lithium ruthenium fluoride LiRuF6 (P312), (11-20)-plane biaxial strain: +2% by GW (G0W0@HSE06) -> calculated band gap 6.0 eV
C10H6S2 (P-1) by rVV10 -> calculated band gap 2.3 eV
ZnMgSSe (R3m), (10-10)-plane biaxial strain: -1% by HSE06@PBE -> calculated band gap 3.0 eV
lutetium digermanate (P-1) by r2SCAN meta-GGA -> calculated band gap 4.2 eV
Li3Ag2AuAt6 (P31m) by AM05 -> calculated band gap 0.8 eV
Cd4AsSe2I (I-42m), (100)-oriented surface, film thickness 6.2 Å by DFT (PBEsol) -> calculated band gap 1.6 eV
Ru7Sn3 (C2/m) by HSE12s -> calculated band gap 0.0 eV
cesium sodium gadolinium bromide Cs2NaGdBr6 (Fm-3m) by HSE06 hybrid DFT -> calculated band gap 5.3 eV
Cs2PaI2Br4 (C2/m) by HSE06 hybrid DFT -> calculated band gap 3.2 eV
calcium disilicide (I41/amd) by HSE06 hybrid DFT -> calculated band gap 0.0 eV; vs lab value: band gap = 0 eV (a metal, no gap)
copper indium boride Cu2In2B (Immm) by HSE06 hybrid DFT -> calculated band gap 0.0 eV
AlBAs2 (P-4m2) by HSE06 hybrid DFT -> calculated band gap 1.3 eV